DFT results

crystal, space group, case, observed, method, "magnetic-ion character at the poorer band edge in DMFT, set to 0 if gapless or if a wide band determines the gap [%]", electronic heat capacity coefficient by DMFT [mJ/(mol K²)]
Co3Ga2V3, "R3m, rhombohedral", "double counting: fixed, bands: pbesol, kelvin: 600", -, PBEsol+DMFT at 600 K with a fixed double counting, 0.00, 29.6
HfNbInC, P63mc, "double counting: fixed, bands: r2scan, kelvin: 600", -, r2SCAN+DMFT at 600 K with a fixed double counting, 0.00, 2.708
C2Mn4Ti5V2Zr, "I-4m2, tetragonal", "double counting: fixed, bands: pbesol, kelvin: 600", -, PBEsol+DMFT at 600 K with a fixed double counting, 0.00, 69
Ga3PdV4, "P-4m2, tetragonal", "double counting: fixed, bands: pbesol, kelvin: 600", -, PBEsol+DMFT at 600 K with a fixed double counting, 0.00, 27.2
Hf3Fe2Si3, Cmcm, -, -, PBEsol+DMFT at 600 K with a fixed double counting, 0.00, 20.72
Ge5Ta2Ti4, "Ibam, orthorhombic", -, -, PBEsol+DMFT at 600 K with a fixed double counting, 0.00, 18.3
Hf2Ni9Sn, "P-3m1, trigonal", "double counting: fixed, bands: pbesol, kelvin: 600", -, PBEsol+DMFT at 600 K with a fixed double counting, 0.00, 6
CoNi3Si2, "Pmn21, orthorhombic", "double counting: fixed, bands: r2scan, kelvin: 600", -, r2SCAN+DMFT at 600 K with a fixed double counting, 0.00, 6
AsCoHf2, "P21/m, monoclinic", -, -, PBEsol+DMFT at 600 K with a fixed double counting, 0.00, 6.60
B2FeMn2, "P4/mbm, tetragonal", -, -, PBEsol+DMFT at 600 K with a fixed double counting, 0.00, 86.35
Fe3NTi3, "Fd-3m, cubic", "double counting: fixed, bands: pbesol, kelvin: 600", -, PBEsol+DMFT at 600 K with a fixed double counting, 0.00, 31.5
Bi3Ni, "Pnma, orthorhombic", -, "Sommerfeld coefficient 11.08 mJ/(mol K²) (from the low-temperature heat capacity, on a polycrystal)", PBEsol+DMFT at 600 K with a fixed double counting, 0.00, 5.40
V5P2N, Pbam, -, -, r2SCAN+DMFT at 600 K with a fixed double counting, 0.00, 10.64
MgRhTi, "P4/nmm, tetragonal", -, -, r2SCAN+DMFT at 600 K with a fixed double counting, 0.00, 4.32
B1 titanium monocarbide (TiC), -, -, Sommerfeld coefficient 0.51 mJ/(mol K²) (B1 (NaCl type)), PBEsol+DMFT at 600 K with a fixed double counting, 0.00, 0.66
C4NiSc3, "Immm, orthorhombic", -, Sommerfeld coefficient 7.704 mJ/(mol K²) (specific heat), PBEsol+DMFT at 600 K with a fixed double counting, 0.00, 5.28